1. AuCu3-type LuPt3: GGA-PBEsol calculated density 19.36 g/cm3, average nearest-neighbor distance ⟨dNN⟩ 2.846 Å, lattice constant a 4.025 Å, average distance from the Pt site to its 12 nearest neighbors 2.846 Å [measured: a = 4.027 Å (X-ray powder diffraction)]
2. Ge3La3Lu (R3c): r²SCAN calculated density 6.91 g/cm3, decomposition energy (negative if stable) 33 meV per atom, crystal binding energy relative to isolated atoms 4.89 eV per atom, N(EF) 0.03 per eV per atom
3. skutterudite NiSb3: r²SCAN calculated density 7.27 g/cm3, decomposition energy (negative if stable) 15 meV per atom, crystal binding energy relative to isolated atoms 3.20 eV per atom, N(EF) 0.63 per eV per atom
4. Mo2O10Rb2W (P2_12_12_1): r²SCAN calculated density 4.90 g/cm3, decomposition energy (negative if stable) 18 meV per atom, crystal binding energy relative to isolated atoms 5.53 eV per atom
5. KNaO6V2 (C2/c): r²SCAN calculated density 2.91 g/cm3, decomposition energy (negative if stable) -13 meV per atom, crystal binding energy relative to isolated atoms 5.37 eV per atom
6. ZrBe2 (P6/mmm): r²SCAN+rVV10 calculated density 4.45 g/cm3, decomposition energy (negative if stable) 25 meV per atom, crystal binding energy relative to isolated atoms 4.77 eV per atom, N(EF) 0.56 per eV per atom [measured: density 4.429 g/cm³ (X-ray density)]
7. B4Ca4N4Ni3 (P-42m): GGA-PBE calculated density 3.78 g/cm3, decomposition energy (negative if stable) 68 meV per atom, crystal binding energy relative to isolated atoms 5.35 eV per atom, N(EF) 0.10 per eV per atom
8. barium metasilicate (I-4): r²SCAN calculated density 4.27 g/cm3, decomposition energy (negative if stable) 135 meV per atom, crystal binding energy relative to isolated atoms 6.15 eV per atom [measured: BaSiO3 (monoclinic): density 4.4 g/cm³]
9. HfTaVO6 (P42nm): GGA-PBE calculated density 7.92 g/cm3, decomposition energy (negative if stable) 41 meV per atom, crystal binding energy relative to isolated atoms 7.15 eV per atom, N(EF) 0.31 per eV per atom
10. AlGa3HgMg5 (R3m): GGA-PBE calculated density 4.65 g/cm3, decomposition energy (negative if stable) 50 meV per atom, crystal binding energy relative to isolated atoms 2.00 eV per atom, N(EF) 0.36 per eV per atom
11. spinel nickel germanate: r²SCAN calculated density 6.07 g/cm3, decomposition energy (negative if stable) -47 meV per atom, crystal binding energy relative to isolated atoms 5.01 eV per atom
12. Cl2Fe2O5Sr3 (I4/mmm): GGA-PBE calculated density 4.55 g/cm3, decomposition energy (negative if stable) -15 meV per atom, crystal binding energy relative to isolated atoms 4.95 eV per atom
13. CoP4O11 (P21/c): r²SCAN+U calculated density 2.84 g/cm3, decomposition energy (negative if stable) -8 meV per atom
14. FeOHCl2 (P1): r²SCAN+rVV10 calculated density 2.89 g/cm3, decomposition energy (negative if stable) 34 meV per atom, crystal binding energy relative to isolated atoms 3.74 eV per atom
15. titanium trichloride (C2/c): r²SCAN+U+rVV10 calculated density 2.66 g/cm3, decomposition energy (negative if stable) -108 meV per atom [measured: TiCl3 (hexagonal): density 2.64 g/cm³ (298 K)]
16. Ir3LaSi2 (P6/mmm): GGA-PBE calculated density 12.54 g/cm3, crystal binding energy relative to isolated atoms 6.82 eV per atom, N(EF) 0.32 per eV per atom
17. LiScSi2O6 (C2/c): r²SCAN calculated density 3.07 g/cm3, decomposition energy (negative if stable) -5 meV per atom, crystal binding energy relative to isolated atoms 6.37 eV per atom
18. B3C3La (Pmma): r²SCAN calculated density 4.16 g/cm3, decomposition energy (negative if stable) 138 meV per atom, crystal binding energy relative to isolated atoms 6.76 eV per atom, N(EF) 0.07 per eV per atom
19. NbSW (P4/nmm): r²SCAN+rVV10 calculated density 10.40 g/cm3, crystal binding energy relative to isolated atoms 6.67 eV per atom, N(EF) 0.551 per eV per atom
20. O7SnTa2 (I-4m2): r²SCAN+rVV10 calculated density 7.18 g/cm3, decomposition energy (negative if stable) 62 meV per atom, crystal binding energy relative to isolated atoms 6.72 eV per atom
21. InNPbTi6 (P4mm): LDA calculated density 7.48 g/cm3, N(EF) 1.19 per eV per atom
22. CsPd5Te2Tl (P4/mmm): r²SCAN+rVV10 calculated density 9.00 g/cm3, decomposition energy (negative if stable) 143 meV per atom, crystal binding energy relative to isolated atoms 3.76 eV per atom, N(EF) 0.60 per eV per atom
23. B6Cd4O12S (I-43m): r²SCAN calculated density 4.88 g/cm3, decomposition energy (negative if stable) 27 meV per atom, crystal binding energy relative to isolated atoms 5.52 eV per atom
24. copper(I) phosphate (Pmn2_1): r²SCAN calculated density 5.14 g/cm3, decomposition energy (negative if stable) 136 meV per atom, crystal binding energy relative to isolated atoms 4.52 eV per atom
25. BaRu2Sb2 (I4/mmm): r²SCAN calculated density 7.86 g/cm3, decomposition energy (negative if stable) 50 meV per atom, crystal binding energy relative to isolated atoms 4.47 eV per atom, N(EF) 0.32 per eV per atom
26. CeCoSi2 (Cmcm): r²SCAN calculated density 6.38 g/cm3, decomposition energy (negative if stable) -20 meV per atom, crystal binding energy relative to isolated atoms 5.24 eV per atom, N(EF) 0.80 per eV per atom
27. MoNaNbO6 (Pc): r²SCAN calculated density 4.45 g/cm3, crystal binding energy relative to isolated atoms 5.78 eV per atom
28. C4N6 (Cmce): r²SCAN+rVV10 calculated density 1.65 g/cm3, decomposition energy (negative if stable) 712 meV per atom, crystal binding energy relative to isolated atoms 5.28 eV per atom
29. CrOF3 (Cm): r²SCAN+U calculated density 2.50 g/cm3, decomposition energy (negative if stable) 338 meV per atom
30. cadmium gallium selenide (R-3m): r²SCAN+D4 calculated density 5.38 g/cm3, decomposition energy (negative if stable) 81 meV per atom [measured: CdGa2Se4 (defect chalcopyrite, I-4): density 5.32 g/cm³]
31. Ga2ICl7 (C2): r²SCAN+D4 calculated density 2.69 g/cm3, decomposition energy (negative if stable) 25 meV per atom
32. NaNb3O12Sr4 (R-3): r²SCAN calculated density 5.23 g/cm3, decomposition energy (negative if stable) -4 meV per atom, crystal binding energy relative to isolated atoms 6.19 eV per atom